compound, symmetry, case, functional, remark, result, observed
Nb4BaO6, "P4/mmm, no. 123", -, HSE06, -, "near-Fermi-level density of states (DOS, window half-width ≈ 0.4 eV) 0.153 states/eV per atom", -
Cu3O4, "P2_1/c, no. 14", -, r²SCAN, -, avg. Bader vol. (Cu) 9.2 Å³; avg. Bader vol. (O) 10.8 Å³, -
Cr3NiY4O12, "P-1, no. 2", -, r²SCAN+U, -, EFG tensor eigenvalue Vzz for Ni -4.97 ×10²¹ V/m²; Ni quadrupolar asymmetry parameter ηQ 0.35; magnitude of CQ(Ni) 19.5 MHz; highest Ni NQR frequency 9.93 MHz, -
ZnCd4STeSe3, "C2, no. 5", uniaxial strain ∥ [010]: +1.6%, M11, -, calculated Eg 6.52 eV, -
Sc3Ni2B2N3, "I4/mmm, no. 139", -, r²SCAN, -, cell volume per atom 10.3 Å³/atom, -
PaCr2CuO8, "I-4m2, no. 119", -, r²SCAN+U, -, enthalpy of formation -2.19 eV atom⁻¹, -
ZrSc5Y2, "Pbam, no. 55", -, r²SCAN, -, first-neighbor distance r(Y–Sc) 3.26 Å; first-neighbor distance r(Sc–Zr) 3.28 Å, -
AgS2, "Cc, no. 9", -, r²SCAN, -, cell volume per atom 21.7 Å³/atom, -
BiCaS2Cl, "C2/m, no. 12", -, r²SCAN+rVV10, -, "mh at 2° to the (100) plane normal 1.4 m_0; m*h,b 1.4 m_0; hole effective mass mh* at 2° from [001] 12 m_0", -
CaTe2F10, "C2/c, no. 15", electrons, HSE06+SOC, -, S at carrier concentration 1e+18 cm⁻³ and T = 600 K -710 μV/K; S at carrier concentration 1e+19 cm⁻³ and T = 600 K -512 μV/K; S at carrier concentration 1e+20 cm⁻³ and T = 600 K -315 μV/K; S at carrier concentration 1e+21 cm⁻³ and T = 600 K -130 μV/K, -
Ag3SF, "C2/m, no. 12", -, r²SCAN, -, avg. Bader vol. (Ag) 18.0 Å³; avg. Bader vol. (S) 19.3 Å³; avg. Bader vol. (F) 12.9 Å³, -
SbAs (antimony arsenide), "R3m, no. 160", -, HSE06, -, unit-cell parameter a 4.070 Å; c 10.815 Å, "a = 4.066, c = 10.889 Å (single crystal, 295 K, single-crystal X-ray diffraction)"
NbTaLaGe2, "I-4m2, no. 119", -, r²SCAN, -, EFG tensor eigenvalue Vzz for Ge 9.13 ×10²¹ V/m²; Ge quadrupolar asymmetry parameter ηQ 0.04; magnitude of CQ(Ge) 43.3 MHz; highest Ge NQR frequency 7.21 MHz, -
PtSe2 (platinum diselenide), "P-3m1, no. 164", -, LAK, without LO-TO splitting, highest Γ-point phonon frequency 219 1/cm, -
NiTa4, "I4/m, no. 87", -, PBEsol, -, "near-Fermi-level density of states (DOS, window half-width ≈ 0.2 eV) 1.067 states/eV per atom; Voigt–Reuss–Hill shear modulus 50.31 GPa; Young's modulus E in the Hill approximation 139.7 GPa; C11 274.8 GPa; C12 175.4 GPa; C13 177.5 GPa", -
LiAlTe2 (lithium aluminum telluride), "I-42d, no. 122", -, TASK, -, calculated energy difference ΔEg between the smallest direct and fundamental band gaps in TASK 0.02 eV, -
ZnMg3O4, "R-3m, no. 166", 300 K, r²SCAN, -, size of cubic forces relative to harmonic forces in per cent for classical thermal motion 14; percentage of the inverse lifetime of heat-carrying phonons due to four-phonon collisions 10; percentage of κ_lat carried by phonon coherences 4, -
Sc4CuZn2Al, R-3m, -, r²SCAN, -, enthalpy of formation -0.39 eV atom⁻¹, -
Ge7Si25, "P1, no. 1", -, r²SCAN, -, maximum longitudinal piezoelectric stress coefficient 0.01 C/m2; longitudinal piezoelectric d constant maximised over direction 0.0 pC/N; max. piezo charge constant d (shear mode) 0.1 pC/N; absolute value of the hydrostatic piezoelectric charge coefficient 0.0 pC/N; largest longitudinal piezoelectric voltage constant 0.3 mV m/N; max. coupling kt² 0.0 %, -
In4AgCo2Ti4, "P2/m, no. 10", -, r²SCAN, -, stiffness coefficient c11 182 GPa; stiffness coefficient c12 61.4 GPa; stiffness coefficient c13 69.8 GPa; stiffness coefficient c22 179 GPa; stiffness coefficient c23 67.3 GPa; stiffness coefficient c33 194 GPa, -
Sc2IBr3, C2/m, -, r²SCAN+rVV10, -, absolute local spin moment on Sc including SOC 0.58 μ_B, -
Fddd RuAl2 (111) on top of P31c Si3N4 (10-10), -, -, r²SCAN+rVV10, -, ideal work of separation 2.65 J m-2; shortest interatomic distance across the interface 1.80 Å; potential step due to the interface dipole -0.275 eV, -
CuLiO, "I4/mmm, no. 139", O_i, r²SCAN with HSE06 band edges, -, (2−/1−) level relative to the valence band maximum 2.18 eV; (2−/1−) level's depth below the conduction band minimum 0.11 eV, -
Mg2CoZn2In, C2/m, -, PBEsol, -, lowest zone-center optical phonon frequency (negative if imaginary) 47.34 1/cm, -
SrCuTeF, P4/nmm, +1.2% uniaxial strain along [100], r²SCANh, -, calculated Eg 2.42 eV, -
Tb7RhBr12, R-3, -, r²SCAN+rVV10, -, electron band mass 3.00 m_0, -
TcLa4Cl5, "C2/m, no. 12", -, r²SCAN+rVV10, -, La 5d PDOS at EF (states/eV/La atom) 0.51; La 4f PDOS at EF (states/eV/La atom) 0.057; Tc 4d PDOS at EF (states/eV/Tc atom) 0.51; Cl 3p PDOS at EF (states/eV/Cl atom) 0.015, -
MgCdSb4, F222, -, HSE06, -, calculated lowest direct bandgap 1.29 eV, -
Al7Au12Ba2, "P-6, no. 174", -, r²SCAN, -, "resistivity × MFP, worst axis 32.7 ×10⁻¹⁶ Ω m²", -
CaCrZr2N4, Cmcm, -, r²SCAN, -, Cr 3d PDOS per atom integrated over occupied states 4.5; centroid of the occupied Cr 3d PDOS (EF = 0) -3.63 eV; Zr 4d PDOS per atom integrated over occupied states 2.3; centroid of the occupied Zr 4d PDOS (EF = 0) -3.98 eV; N 2p PDOS per atom integrated over occupied states 4.2; centroid of the occupied N 2p PDOS (EF = 0) -4.54 eV, -
In2Mg6Ba, "P4/mmm, no. 123", -, r²SCAN, -, CIELAB lightness 87; a* (CIELAB colour) 2; yellowness (b*) 1; chroma C* 2, -
AlPt7, "Fm-3m, no. 225", in the unit cell of Ir7Al, r²SCAN, doubtful, "near-Fermi-level density of states (DOS, window half-width ≈ 0.2 eV) 0.937 states/eV per atom", -